DFT results

Task: estimate the r²SCAN+U result for CrCl3 (C2/m).
Answer: formation enthalpy -1.42 eV atom⁻¹
As measured, it has a formation enthalpy of -136.2 kcal/mol (violet form).

Q: What does G₀W₀@r²SCAN give for AuCl (No. 141) (start: r²SCAN)?
A: The minimum over k of Ec(k) − Ev(k) in r2SCAN-based G0W0 is 2.76 eV and the energy of the minimum direct gap above Eg in r²SCAN-based G₀W₀ is 0.00 eV.

Q: What does r²SCAN, of the electrons alone, at long wavelengths give for Y2O2S (No. 194)?
A: The optical index n is 2.176 and the n_max − n_min is 0.005.
Experiment gives Y2O2S (P-3m1) a refractive index of 2.15.

Q: What does GGA-PBEsol give for Fe3CoNi8 (No. 10)?
A: The total magnetic moment per atom is 1.22 μB per atom.

Task: estimate the r²SCAN+rVV10, for the best-conducting or the mean polarisation result for ZrCuSiP (P4/nmm).
Answer: ħω_p of the lowest plasmon (most conductive polarisation or polarisation average) 19.00 eV

Task: estimate the r²SCAN+rVV10 result for KNa2BP2 (P21/c).
Answer: pressure coefficient of the mean refractive index 25.96 10⁻³ per GPa, largest longitudinal-mode acousto-optic figure of merit 45.88 10⁻¹⁵ s³/kg and maximum Brillouin figure of merit n⁷p²/(ρv) 1222 10⁻⁹ m² s/kg

Task: estimate the PET-OMAD-S (machine-learned potential) result for CsCl-type ScCu.
Answer: bulk modulus K 90 GPa

Q: What does PW91 give for LaRu2Si2 (No. 139) (at the lattice parameters of LaNi2Si2)?
A: The density of states within about 0.2 eV of the Fermi energy is 0.469 states/eV per atom.

Task: estimate the DFT-LDA result for N substituting for S (next to 3 Ti) in TiMoS4 (P-6m2) (1 in 16) (remark: doubtful: the average over energy may be far from the value at the Fermi level itself, and can even change the other way).
Answer: density of states within about 0.4 eV of the Fermi energy 0.200 states/eV per atom

Task: estimate the GGA-PBEsol result for Ba2Ru2Ge (No. 71).
Answer: formation enthalpy -0.01 eV atom⁻¹

Q: What does GGA-PBEsol give for PdTe2 (P-3m1) (-2.4% biaxial strain in the (0001) plane)?
A: The density of states within about 0.2 eV of the Fermi energy is 0.487 states/eV per atom, the average Fermi velocity is 6.949 10⁵ m/s, the Drude ħω_p (rms average over x, y and z) is 5.976 eV, the free-carrier plasma energy in the ab plane is 6.081 eV, the Drude plasma energy ħω_p along the c axis is 5.761 eV and the directionally averaged resistivity–mean free path product is 12.14 10⁻¹⁶ Ω m².
In experiments on PdTe2 (P-3m1), the plasma energy is 4.5 eV (roughly, in the basal plane, at a low temperature, from the optical conductivity's spectral weight, on a single crystal). In experiments on unstrained PdTe2 (P-3m1), the plasma energy is 4.5 eV (in the basal plane, 10 K, infrared reflectivity).

Q: What does SevenNet-0+D3(BJ) (machine-learned potential) give for a sheet of ZnI2 (P42/nmc) (1 layer)?
A: The cleavage energy is 0.21 J/m².

Q: What does DFT-LDA give for a two-dimensional structure of HfPtSSe3 (No. 6) (2L)?
A: The cleavage energy is 0.35 J/m².

Task: estimate the r²SCAN+rVV10 result for K2BrCl5 (No. 2).
Answer: total magnetic moment per atom 0.00 μB per atom

Q: What does HSEsol give for Cs2PbF6 (P-31m)?
A: The volume is 22.9 Å³ per atom.

Q: What does PET-OMAD-S (machine-learned potential) give for the (11-20) facet of InGa2As2Bi (No. 156) (8.6 Å slab)?
A: The surface formation energy is 0.34 J/m².

Task: estimate the r²SCAN result for CdGe(PO4)2 (No. 12).
Answer: volumetric mass density 4.56 g/cm³, energy relative to competing phases 8 meV per atom and atomisation energy per atom 4.98 eV atom⁻¹

Task: estimate the GGA-PBEsol result for La3GaH (No. 221).
Answer: calculated Eg 0.00 eV

Task: estimate the r²SCAN+U result for Rb2GeO3 (No. 2).
Answer: volume 19.0 Å³ per atom
Measurements on Rb2GeO3 (P21/c) find a volume of 19.72 Å³/atom (diffraction).

Task: estimate the HSE result for K2ZnPF (P63/mmc).
Answer: calculated direct band gap 2.08 eV

Q: What does r²SCAN+rVV10 give for SrLuCuTe3 (No. 63)?
A: The total magnetic moment per atom is 0.00 μB per atom.

Task: estimate the r²SCAN result for FePdH2 (P-4m2).
Answer: total magnetic moment per atom 0.00 μB per atom

Task: estimate the r²SCAN result for Ba2NiIrO6 (No. 225).
Answer: volume magnetization μ0M 0.45 T

Q: What does PET-OMAD-S (machine-learned potential) give for NiAs-type PtSn?
A: The Hill shear modulus is 46.28 GPa, the VRH-averaged elastic modulus E is 124.5 GPa, the elastic tensor component C11 is 173.3 GPa, the elastic tensor component C12 is 117.6 GPa, the elastic tensor component C13 is 89.19 GPa and the elastic tensor component C33 is 276.1 GPa.